Simulation summary

[r2SCAN with HSE06 band edges] LiNbO3-type zinc metatitanate (R3c), Ti antisite on the Zn site, under the most favorable growth conditions for the defect (remark: further charges may be stable): formation energy with Fermi level at valence band top (charge +2) = -6.27 eV, formation energy with Fermi level at valence band top (charge +1) = -2.77 eV
[r2SCAN+rVV10] non-crystalline Hf0.74La0.26O1.203N0.445 (remark: a learned potential made the glass; this method failed its lab check; its conductivities tend to be low): Allen-Feldman thermal conductivity (100 K) = 0.406 W/(m K), Allen-Feldman thermal conductivity (150 K) = 0.543 W/(m K), Allen-Feldman thermal conductivity (200 K) = 0.645 W/(m K), Allen-Feldman thermal conductivity (250 K) = 0.718 W/(m K), Allen-Feldman thermal conductivity (400 K) = 0.832 W/(m K), Allen-Feldman thermal conductivity (500 K) = 0.867 W/(m K)
[PET-OMat-S (machine-learned potential)] tetragonal triuranium silicide: volume = 19.1 Å³/atom; vs measured: volume = 19.77 Å³/atom (diffraction)
[r2SCAN+rVV10 with HSE06 band edges] Nb3SBr7 (P3m1), Cl on Br's site, site 3d at 0.83 0.17 0.73, in the growth that favours it most: formation energy with Fermi level in mid gap = 0.06 eV
[HSE06 + SOC] lanthanum lutetium oxide (R-3), n-type conduction: highest power factor over relaxation time (with a coefficient of at least 100 microvolt per K, 300 K) = 3.0 ×10¹⁰ W/(m K² s), highest power factor over relaxation time (with a coefficient of at least 100 microvolt per K, 600 K) = 15 ×10¹⁰ W/(m K² s)
[HSE06] NbCoIrSi2 (I-4m2) (remark: doubtful: the cells may be in different spin or electronic states, so their differences needn't come from the stated change): lowest optical phonon at the zone centre (negative if imaginary) = 98.32 cm⁻¹
[r2SCAN + SOC] C15H10N2OS (P-1): valence spin splitting = 0.00 meV, valence spin splitting coefficient α = 0.00 eV Å, conduction spin splitting = 0.00 meV, conduction spin splitting coefficient α = 0.00 eV Å
[r2SCAN] Cs2RbNp3O12 (R-3m): electrons per atom (filled shells, Cs 5p) = 5.9, band centre from the valence band top (filled shells, Cs 5p) = -6.55 eV, electrons per atom (filled shells, Rb 4p) = 6.0, band centre from the valence band top (filled shells, Rb 4p) = -8.98 eV, electrons per atom (filled shells, Np 6d) = 1.7, band centre from the valence band top (filled shells, Np 6d) = -3.46 eV
[r2SCAN] Zr4AlN2 (Cmcm): nearest neighbours (Zr–N) = 2.27 Å, nearest neighbours (Zr–Al) = 2.74 Å
[r2SCAN+rVV10] BaF2(111) [Fm-3m]/RuAl(111) [Pm-3m] interface (remark: an idealized interface; this method failed its lab check): inverse interface capacitance with relaxed ions = -1.0 m²/F, added equivalent oxide thickness with relaxed ions = -0.3 Å
[r2SCAN] Cs2LiY(BH4)6 (Fm-3): electron Frohlich coupling = 6.98, hole Frohlich coupling = 7.68, mean longitudinal polar phonon = 34 meV
[r2SCAN] VMoB2 (Cc): density of states within about 0.4 eV of the Fermi level = 0.433 states/eV per atom, energy relative to the Amm2 order = 15.83 meV/atom
[PBEsol] ordered Hf0.25Zr0.25Ti0.5N (Cmmm): energy of formation = -1.86 eV/atom
[r2SCAN] RuSi2O6 (P21/c): net moment = 0.00 μB/atom
[r2SCAN] Hf4Cu2Zn5 (P2/m): absorption of a small sphere in water (400 to 700 nm) = 19 μm²/μm³, absorption of a small sphere in water (700 to 1350 nm) = 5.1 μm²/μm³
[r2SCAN] HfRhIrPt (Pmmm): volume = 15.4 Å³/atom
[r2SCAN] ordered PtS0.5Se0.5 (P-4m2), [110] axis strained uniaxially by -1%: calculated smallest direct gap = 0.436 eV
[HSE06] (100) Fe8Co2Si surface (C2/m), thickness t = 20.6 Å: calculated band gap = 0.00 eV
[r2SCAN] DyV6Sn6 (P6/mmm): resistivity times mean free path along worst axis = 57.0 ×10⁻¹⁶ Ω m²
[r2SCAN+rVV10] C14H12CuN4O4 (P21/c): electrons per atom (filled shells, Cu 3d) = 9.3, band centre from the valence band top (filled shells, Cu 3d) = -2.27 eV, electrons per atom (filled shells, C 2p) = 2.6, band centre from the valence band top (filled shells, C 2p) = -5.64 eV, electrons per atom (filled shells, O 2p) = 4.7, band centre from the valence band top (filled shells, O 2p) = -3.70 eV
[r2SCAN] (110) cubic perovskite cesium strontium fluoride surface, terminated by a half layer of F, with CsSrF beneath: outer atoms move out from slab middle (F) = -0.74 Å
[PBE0] 2H delafossite copper(I) aluminate: calculated band gap = 4.26 eV
[r2SCAN+U] Li4SnVO6 (C2): magnetisation = 0.10 T
[r2SCAN] LaIr2P2 (I4/mmm): energy of formation = -1.08 eV/atom
[PET-OMAD-S (machine-learned potential)] YCs2BiSeS3 (Pm): lowest optical phonon at the zone centre (negative if imaginary) = 39.79 cm⁻¹
[GW (G₀W₀@r2SCAN)] Tl2CO3 (C2/m): calculated band gap = 4.46 eV
[LDA] Zr3AlC (Pm-3m): energy of formation = -0.59 eV/atom
[r2SCAN] ordered LaGe0.5Si0.5 (C2/m): elastic constant (C11) = 83.6 GPa, elastic constant (C12) = 46.5 GPa, elastic constant (C13) = 41.4 GPa, elastic constant (C22) = 114 GPa, elastic constant (C23) = 49.9 GPa, elastic constant (C33) = 130 GPa
[r2SCAN+rVV10] F-43m AlSb(100) on F-43m InAs(100), fit 3: valence offset (film less substrate) = 0.24 eV; vs measured: the interface of InAs with AlSb: valence band offset = 0.11 eV (AlSb's edge is the higher, 300 K)
[r2SCAN+U+rVV10 shifted to the HSE06 gap] C6H12CaCoO12 (C2/c): refractive index at long wavelengths = 1.61, electronic permittivity = 2.61, refractive index at 589 nm = 1.63, birefringence at long wavelengths = 0.171, birefringence at 589 nm = 0.183, Abbe number = 53
[r2SCAN+rVV10] RuSbAs (P2_1/c), temperature: 300: lattice thermal conductivity along c at 300 K by the Boltzmann equation in r2SCAN = 20.85 W/(m K)
[r2SCAN] AcMnN2 (P1): shear modulus = 62 GPa, Young's modulus = 158 GPa